TiSbS₄ (space group No. 10) was studied in r2SCAN+rVV10, where its absorptive part of the interband relative permittivity at 0.5 eV equals 0.03, its absorptive part of the interband relative permittivity at 0.75 eV equals 0.44, its absorptive part of the interband relative permittivity at 1 eV equals 3.1, its absorptive part of the interband relative permittivity at 1.25 eV equals 11, its absorptive part of the interband relative permittivity at 1.5 eV equals 10 and its absorptive part of the interband relative permittivity at 2 eV equals 5.8.

NiAu5Zn4 (space group P4/mmm) was studied in DFT-r2SCAN, where its DOS(EF) (with SOC) equals 0.33 per eV per atom.

CuAu-ordered CuInS2 (space group P-4m2) was studied in DFT-r2SCAN, where its atomic volume equals 21 A^3/atom. Experiment gives CuInS2 (I-42d) a volume of 21.20 Å³/atom (diffraction).

Ta₂N(101̄0) (P3̄1m) deposited on CaNb₂O₆(010) (Pbcn) was studied in r2SCAN+rVV10 with HSE06 band edges (remark: this method failed a lab check: a barrier's change between two metals on one substrate), where its n-type barrier height equals 0.94 eV and its p-type barrier height equals 4.35 eV.